DFT results

## ScNiO3 (Cmcm)
r2SCAN+U results
crystal density: 4.71 g/cc
energy above the lowest-energy combination of other phases: 127 meV per atom
DOS(EF): 0.04 per eV per atom

## PbSc (P4/mmm)
r2SCAN meta-GGA results
remark: the magnetic order is undecided
net magnetization: 0.35 μ_B/atom

## NiCuRbF6 (F-43m)
r2SCAN+U results
crystal density: 4.44 g/cc
energy above the lowest-energy combination of other phases: 62 meV per atom

## Cu3Au-type Zn3Ti, (111) surface plane, t_film = 4.5 Å
SevenNet-l3i5 (machine-learned potential) results
E_surf: 1.18 J m⁻²

## AlBPSb (P3m1), uniaxial strain ∥ [0001]: +2.4%
DFT (PBEsol) results
second-order elastic constant C33: 200.0 GPa
second-order elastic constant C44: 41.70 GPa
energy relative to the unstrained structure: 7.137 meV per atom
σ_uniaxial (tensile > 0): 4.889 GPa
Poisson's ratio (Hill): 0.215
vL (polycrystal): 6.310 km s⁻¹

## ordered GaTe0.5Se0.5, freestanding sheet, bilayer, 0° twist, Te atop Se
MACE-MPA-0+D3(BJ) (machine-learned potential) results
adhesion energy between the two layers: 0.200 J m⁻²

## AgBiSCl2 (Cmcm)
DD-r2SCANH with spin-orbit coupling results
DD-r2SCANH minimum direct gap minus fundamental gap: 0.00 eV

## B2 MgAg (Pm-3m)
DFT (PBEsol) results
cell parameter a: 3.283 Å
crystal density: 6.202 g/cc
mean NN distance: 2.843 Å
minimum distance from Ag to its nearest neighbors: 2.843 Å
maximum first-shell Ag–neighbour separation r_max: 2.843 Å
lab value: a = 3.302 Å (diffraction), density 6.089 g/cm³ (beta', single crystal, 150 K)

## β-K2Te2 (P63/mmc)
r2SCAN+rVV10 results
volume: 40.6 Å3/atom
lab value: volume 42.70 Å³/atom (diffraction)

## WGdO3N (P1)
r2SCAN+rVV10 results
volume: 12.7 Å3/atom

## SnHgNa2S4 (I-4)
r2SCAN+rVV10 results
enthalpy of formation: -0.79 eV per atom

## CrCaSe4 (I41/amd)
DFT-LDA results
remark: doubtful: it includes the strain energy of another functional's geometry
enthalpy of formation: -0.64 eV per atom